Computed values

According to DFT (r2SCAN), AuCa₂Ga₄Ir₃ [P4̄m2, no. 115] has an energy above the convex hull of 29 meV/atom, a cohesive energy of 4.67 eV atom⁻¹, a density of states at the Fermi level of 0.37 per eV per atom, a γ_band of 8.8 mJ/(mol K²), a crystallographic density D_x of 10.21 g cm⁻³ and a formation energy with SOC of -0.625 eV atom⁻¹.
According to PBEsol+DMFT, Fe₄HfSi₃ [P4/mmm, no. 123] (under biaxial strain of -2% in the (001) plane) has an electronic specific-heat coefficient γ of 8.968 mJ/(mol K²).
At the DFT (r2SCAN) level, YMg2ZrAu4 [P4/mmm] shows an energy above the convex hull of 0.0 meV/atom, a cohesive energy of 4.10 eV atom⁻¹, a density of states at the Fermi level of 0.51 per eV per atom, a γ_band of 9.68 mJ/(mol K²), a crystallographic density D_x of 10.76 g cm⁻³ and a formation energy with SOC of -0.755 eV atom⁻¹.
According to DFT (r2SCAN), AgTaS3 [Cmcm] has an energy above the convex hull of 11 meV/atom, a cohesive energy of 4.74 eV atom⁻¹, a density of states at the Fermi level of 0.012 per eV per atom, a γ_band of 0.15 mJ/(mol K²), a crystallographic density D_x of 6.86 g cm⁻³ and a formation energy with SOC of -0.794 eV atom⁻¹. Experiment gives AgTaS3 (phase not stated) a density of 6.82 g/cm³ (orthorhombic, layered).
At the DFT (r2SCAN) level, Ag₂Al₃Ga [P6₃/mmc, no. 194] shows an energy above the convex hull of 47 meV/atom, a cohesive energy of 3.21 eV atom⁻¹, a density of states at the Fermi level of 0.26 per eV per atom, a γ_band of 3.72 mJ/(mol K²) and a crystallographic density D_x of 6.15 g cm⁻³.
At the DFT (r2SCAN) level, CuIr₃ [R3̄m, no. 166] shows an energy above the convex hull of 42 meV/atom, a cohesive energy of 6.27 eV atom⁻¹, a density of states at the Fermi level of 0.71 per eV per atom, a γ_band of 6.68 mJ/(mol K²), a crystallographic density D_x of 19.44 g cm⁻³ and a formation energy with SOC of 0.037 eV atom⁻¹.
According to DFT (r2SCAN), N₅ScZr₄ [I4/m, no. 87] has an energy above the convex hull of 5 meV/atom, a cohesive energy of 7.08 eV atom⁻¹, a density of states at the Fermi level of 0.29 per eV per atom, a γ_band of 6.8 mJ/(mol K²) and a crystallographic density D_x of 6.69 g cm⁻³.
At the DFT (r2SCAN) level, NiCu5Zn4 [P4/mmm] shows an energy above the convex hull of 55 meV/atom, a cohesive energy of 3.07 eV atom⁻¹, a density of states at the Fermi level of 0.31 per eV per atom, a γ_band of 7.3 mJ/(mol K²) and a crystallographic density D_x of 8.75 g cm⁻³.
According to DFT (r2SCAN), InPd₂Tb₂ [P4/mbm, no. 127] has an energy above the convex hull of 0.0 meV/atom, a density of states at the Fermi level of 0.50 per eV per atom, a γ_band of 5.95 mJ/(mol K²) and a crystallographic density D_x of 9.76 g cm⁻³.
At the DFT (r2SCAN) level, InMgZn₁₇ [R3m, no. 160] shows an energy above the convex hull of 62 meV/atom, a cohesive energy of 1.50 eV atom⁻¹, a density of states at the Fermi level of 0.30 per eV per atom, a γ_band of 13.3 mJ/(mol K²) and a crystallographic density D_x of 6.98 g cm⁻³.
At the DFT (r2SCAN) level, ZrMnP [Pnma] shows an energy above the convex hull of 0.0 meV/atom, a cohesive energy of 5.20 eV atom⁻¹, a density of states at the Fermi level of 0.27 per eV per atom, a γ_band of 1.89 mJ/(mol K²) and a crystallographic density D_x of 6.62 g cm⁻³.
According to r2SCAN+U, AsFe₂O₄Zn [C2/c, no. 15] has an energy above the convex hull of 389 meV/atom, a density of states at the Fermi level of 0.03 per eV per atom, a γ_band of 0.48 mJ/(mol K²) and a crystallographic density D_x of 5.77 g cm⁻³.
According to PBEsol+DMFT, L12-ordered AuNi₃ (constrained to the AuCu₃ lattice) has an electronic specific-heat coefficient γ of 103.36 mJ/(mol K²).
At the DFT (r2SCAN) level, AuZnGa2 [P21/m] shows an energy above the convex hull of 68 meV/atom, a cohesive energy of 2.75 eV atom⁻¹, a density of states at the Fermi level of 0.25 per eV per atom, a γ_band of 2.36 mJ/(mol K²), a crystallographic density D_x of 9.60 g cm⁻³ and a formation energy with SOC of -0.124 eV atom⁻¹.
According to r2SCAN+rVV10, Sr2CaScSe4 [P2/m] has an energy above the convex hull of 68 meV/atom, a cohesive energy of 4.82 eV atom⁻¹, a density of states at the Fermi level of 0.31 per eV per atom, a γ_band of 5.92 mJ/(mol K²) and a crystallographic density D_x of 4.58 g cm⁻³.
According to r2SCAN+U, CoMg₁₄O₁₆Zn [P4/mmm, no. 123] has a S_vib at 50 K of 6 J/(mol K), a S_vib at 100 K of 54 J/(mol K), a S_vib at 200 K of 253 J/(mol K), a S_vib at 298 K of 461 J/(mol K), a S_vib at 600 K of 938 J/(mol K) and a S_vib at 1000 K of 1325 J/(mol K).
At the PBEsol+DMFT level, AgIr₃Ni [Cm, no. 8] shows an electronic specific-heat coefficient γ of 18.130 mJ/(mol K²).
According to DFT (r2SCAN), CdNa₆O₄ [P4₂/nmc, no. 137] has a S_vib at 50 K of 16 J/(mol K), a S_vib at 100 K of 68 J/(mol K), a S_vib at 200 K of 184 J/(mol K), a S_vib at 298 K of 274 J/(mol K), a S_vib at 600 K of 453 J/(mol K) and a S_vib at 1000 K of 590 J/(mol K).
According to PBEsol+DMFT, BiInTi₆ [Pm3̄, no. 200] has an electronic specific-heat coefficient γ of 42.000 mJ/(mol K²).
According to PBEsol+DMFT, CoSc₃Zn₂ [P4/mmm, no. 123] has an electronic specific-heat coefficient γ of 14.832 mJ/(mol K²).
According to r2SCAN+rVV10, CdMgTe₂ [Amm2, no. 38] has a S_vib at 50 K of 36.0 J/(mol K), a S_vib at 100 K of 78.0 J/(mol K), a S_vib at 200 K of 136.0 J/(mol K), a S_vib at 298 K of 173.2 J/(mol K), a S_vib at 600 K of 241.6 J/(mol K) and a S_vib at 1000 K of 292.0 J/(mol K).
According to DFT (r2SCAN), ZnGe2P [Pmm2] has an energy above the convex hull of 90 meV/atom, a cohesive energy of 3.22 eV atom⁻¹, a density of states at the Fermi level of 0.16 per eV per atom, a γ_band of 1.56 mJ/(mol K²) and a crystallographic density D_x of 4.78 g cm⁻³.
According to DFT (r2SCAN), AgCuO₄Pt [C2/m, no. 12] has a S_vib at 50 K of 13.3 J/(mol K), a S_vib at 100 K of 42.0 J/(mol K), a S_vib at 200 K of 98.7 J/(mol K), a S_vib at 298 K of 147.7 J/(mol K), a S_vib at 600 K of 253.4 J/(mol K) and a S_vib at 1000 K of 338.8 J/(mol K).
According to DFT (r2SCAN), Ba₄InZn₃ [Pmm2, no. 25] has an energy above the convex hull of 30 meV/atom, a cohesive energy of 2.14 eV atom⁻¹, a density of states at the Fermi level of 0.68 per eV per atom, a γ_band of 12.80 mJ/(mol K²) and a crystallographic density D_x of 4.89 g cm⁻³.
At the DFT (PBEsol) level, cubic magnesium germanide (Mg2Ge) shows an orientation-averaged linear thermal expansion coefficient α_L(300 K) of 15.38 ppm/°C, a mean Gruneisen parameter ⟨γ⟩ (300 K) of 1.376, a molar heat capacity at constant pressure and 300 K of 70.68 J/(mol K) and an entropy (298.15 K) of 89.10 J/(mol K). When it is measured, the linear thermal expansion coefficient is 15 10⁻⁶/K (300 K, quoted from Chung et al.), the Grüneisen parameter is 1.38 (high-temperature value, thermal expansion), the heat capacity is 69.62 J/(mol K) (300 K) and the standard entropy is 20.67 cal/(mol K) (298 K).
According to r2SCAN, harmonic, YCuTe2 [P2/m] has a r2SCAN ratio of the top to the bottom of the first phonon gap (1 if gapless) of 1, a zero-point vibrational energy (ZPVE) from the r2SCAN meta-GGA of 20.8 meV/atom and a S_vib(298 K, r2SCAN) of 172.0 J/(mol K).
At the DFT (r2SCAN) level, Ag₂CaF₈Zn [P1̄, no. 2] shows a S_vib at 50 K of 37 J/(mol K), a S_vib at 100 K of 110 J/(mol K), a S_vib at 200 K of 245 J/(mol K), a S_vib at 298 K of 344 J/(mol K), a S_vib at 600 K of 540 J/(mol K) and a S_vib at 1000 K of 690 J/(mol K).
At the DFT (r2SCAN) level, PrRhZn [Pnma, no. 62] shows an energy above the convex hull of 0.0 meV/atom, a density of states at the Fermi level of 0.47 per eV per atom, a γ_band of 3.36 mJ/(mol K²) and a crystallographic density D_x of 8.46 g cm⁻³.
According to DFT (r2SCAN), Ga₂MgRh₃ [P3̄m1, no. 164] has an energy above the convex hull of 0.0 meV/atom, a cohesive energy of 4.73 eV atom⁻¹, a density of states at the Fermi level of 0.21 per eV per atom, a γ_band of 2.88 mJ/(mol K²) and a crystallographic density D_x of 9.52 g cm⁻³.
At the r2SCAN, harmonic, at constant volume level, R-Nb2O5 [C2/m] shows a molar heat capacity at constant volume at 298 K (harmonic, r²SCAN) of 130.9 J/(mol K). In the lab, Nb2O5 (phase not stated) shows a heat capacity of 132.1 J/(mol K) (298 K).
At the r2SCAN+rVV10 level, orthorhombic silicon diarsenide (SiAs2) shows a C_V at 50 K of 18.3 J/(mol K), a C_V at 100 K of 38.1 J/(mol K), a C_V at 200 K of 58.5 J/(mol K), a C_V at 298 K of 66.3 J/(mol K), a C_V at 600 K of 72.6 J/(mol K) and a C_V at 1000 K of 74.1 J/(mol K).
According to DFT (r2SCAN), CsK2PdF5 [P4/mbm] has a C_V at 50 K of 74.7 J/(mol K), a C_V at 100 K of 137.7 J/(mol K), a C_V at 200 K of 185.4 J/(mol K), a C_V at 298 K of 203.4 J/(mol K), a C_V at 600 K of 218.7 J/(mol K) and a C_V at 1000 K of 222.3 J/(mol K).